Simulation summary

Sr2LuMn3O7 (space group Pmmm); PBE+U; heat of formation: -2.67 eV/atom
Ba3TiS4F2 (space group P-1); r2SCAN; heat of formation: -2.69 eV/atom
ordered PdGe<sub>0.5</sub>Si<sub>0.5</sub> (space group Pmc2<sub>1</sub>); optB86b-vdW (remark: doubtful: it includes the strain energy of another functional's geometry); heat of formation: -0.48 eV/atom
KAgPdF<sub>6</sub> (space group P312); r2SCAN; heat of formation: -1.85 eV/atom
Sr<sub>3</sub>Mg<sub>3</sub>CuTl<sub>2</sub> (space group P-62m); r2SCAN; heat of formation: -0.24 eV/atom
LiIO<sub>3</sub> (space group Pna2<sub>1</sub>); r2SCAN; heat of formation: -1.00 eV/atom; vs expt.: LiIO3 (P63): formation enthalpy -120.31 kcal/mol, or -1.0434 eV/atom (298 K)
CsI<sub>3</sub> (space group Pnma); r2SCAN; heat of formation: -0.96 eV/atom; vs expt.: formation enthalpy -361.9 kJ/mol, or -0.9377 eV/atom (298.15 K, National Bureau of Standards evaluation of measurements)
Mg<sub>2</sub>HgSSe<sub>2</sub> (space group I-4m2); PW91 (remark: doubtful: it includes the strain energy of another functional's geometry); heat of formation: -0.98 eV/atom
Rb<sub>2</sub>LiAs<sub>7</sub> (space group R3); HSEsol; heat of formation: -0.30 eV/atom
CaAlGeH (space group P3m1); r²SCAN+rVV10; heat of formation: -0.56 eV/atom
CaGaSiH (space group P3m1); r²SCAN+rVV10; heat of formation: -0.48 eV/atom
NbWC (space group P4/nmm); PET-MAD-S 1.6 (machine-learned potential); heat of formation: -0.43 eV/atom
ordered Sb<sub>2</sub>Te<sub>2.5</sub>Se<sub>0.5</sub>, two-dimensional crystal; PBE+D3; heat of formation: -0.02 eV/atom
GaB<sub>2</sub>N<sub>2</sub>P (space group I-4m2); PBEsol; heat of formation: -0.40 eV/atom
K<sub>7</sub>Ni<sub>3</sub>O<sub>6</sub> (space group P4/mmm); r2SCAN; heat of formation: -1.23 eV/atom
Sr3ICl5 (space group R3m); HSE06+D3; heat of formation: -2.66 eV/atom